- chromium aluminum carbide (0001) on hexagonal carbon(0001): r2SCAN+rVV10 work of separation 1.68 J/m², shortest distance across 2.18 Å, contact potential 0.41 eV
- Ba₂Pd₆GaAl (space group R3̄m): r²SCAN field gradient Vzz (Ba) -3.07 ×10²¹ V/m², field gradient's asymmetry (Ba) 0.00, quadrupole coupling size (Ba) 17.5 MHz, highest NQR line (Ba) 8.77 MHz, field gradient Vzz (Ga) -12.8 ×10²¹ V/m², field gradient's asymmetry (Ga) 0.00
- SiC₂N₄(110)/copper gallium diselenide (110) stack: r2SCAN+rVV10 with HSE06 band edges valence offset (film less substrate) -3.04 eV, conduction offset (film less substrate) 1.16 eV
- RbSbTe₂ (space group R3m): OFR2 mean electron mass 0.16 electron masses
- InAs/GaAs0.0625Sb0.9375 on InAs(001): HSE06+SOC electron barrier from the first layer into the second 0.802 eV, hole barrier from the first layer into the second -0.555 eV, calculated first layer's gap 0.300 eV, calculated second layer's gap 0.548 eV
- Pd₅Ag (space group Pmmn): r²SCAN net moment 0.25 μB per atom
- two-layer Al₂Te₃: r2SCAN+rVV10 (remark: this method failed a lab check: work of separation) work of separation 0.212 J/m²
- Zr₂Pt₂Al (space group P4/mbm): r²SCAN resistivity times mean free path along worst axis 24.1 ×10⁻¹⁶ Ω m²
- 2H-tantalum diselenide (space group P6₃/mmc): N12 calculated band gap 0.00 eV [measured: band gap = 0 eV (a metal, no gap)]
- Hf₂Cu₇ (space group C2/m): r²SCAN interband ε2 (3 eV) 13, interband ε2 (5 eV) 6.9
- Sn₂As₂Se₅ (space group P3̄m1): r2SCAN+rVV10 calculated band gap 0.23 eV
- Ba₇Ir₆O₁₉ (space group C2/m), (201)-oriented surface, terminated by BaO over Ir: r²SCAN surface energy 0.98 J/m²
- BaSrMgZn (space group P4mm): r²SCAN field gradient Vzz (Ba) -3.33 ×10²¹ V/m², field gradient's asymmetry (Ba) 0.00, quadrupole coupling size (Ba) 19.0 MHz, highest NQR line (Ba) 9.50 MHz, field gradient Vzz (Sr) 1.08 ×10²¹ V/m², field gradient's asymmetry (Sr) 0.00
- LiAgSn₂Cl₆ (space group R3): r2SCAN+SOC valence spin splitting 33 meV, conduction spin splitting 100 meV, conduction spin splitting coefficient α 0.54 eV Å
- BaPd₂S₄ (space group P2₁/m), S-site vacancy, Wyck. 2e, frac. coords [0.8, 0.25, 0.51]: r2SCAN with HSE06 band edges zero phonon line (electron capture at charge +1) 1.24 eV, relaxation energy (electron capture at charge +1) 0.43 eV, mean phonon energy (electron capture at charge +1) 19 meV, lower bound on the Huang Rhys factor (electron capture at charge +1) 22.5, classical barrier to nonradiative capture (electron capture at charge +1) 0.38 eV, emission peak if radiative (electron capture at charge +1) 0.81 eV
- KSn(SO₄)F (space group P1̄): r²SCAN (remark: without LO-TO splitting) top optical phonon 1183 cm⁻¹
- Pt₅CuAl₄ (space group P4/mmm): BEEF-vdW (remark: without LO-TO splitting) top optical phonon 341 cm⁻¹
- KNa₂VBr₆ (space group R3): r2SCAN+U+rVV10 shifted to the HSE06 gap onset of direct absorption at 1 per μm 2.87 eV, calculated onset above band gap 0.13 eV, onset of direct absorption at 10 per μm 4.67 eV, direct absorption at 589 nm 0.00 per μm, efficiency of an ideal solar cell 0.5 μm thick by direct absorption 5.3 %
- C₁₆H₁₀N₄O₈Zn₂ (space group P2₁/c): r2SCAN+rVV10 electron density of states mass 11 m_e, effective density of conduction states at 300 K 8.5e+20 per cm³, distance to the next conduction band 0.00 eV, hole mass 3.7 m_e, hole density of states mass 3.9 m_e, effective density of valence states at 300 K 1.9e+20 per cm³
- orthorhombic zinc monoantimonide (space group Pbca), small hole polaron: r²SCAN (remark: no self-trapped carrier was found) trapping energy 0.00 eV
- Am₅Ru₂O₁₂ (space group C2/m): r²SCAN site moments (Ru) -1.05 μB
- AcZnPuO₆ (space group P312): r2SCAN+U mean Bader charge (Zn) 1.40 e, mean Bader charge (Ac) 2.42 e, mean Bader charge (Pu) 2.76 e, mean Bader charge (O) -1.10 e
- Ni₅TiS₂ (space group I4/mmm): PBEsol+DMFT largest lasting moment of a d shell in the paramagnet 0.095 μB, largest instantaneous moment of a d shell 1.599 μB, mass enhancement of the quasiparticles 1.324
- CdCl2-type NiCl2 (space group R-3m), at 300 K: r2SCAN+U+rVV10 median speed (heat carriers along the best direction) 2.4 km/s, median lifetime (heat carriers along the best direction) 6.0 ps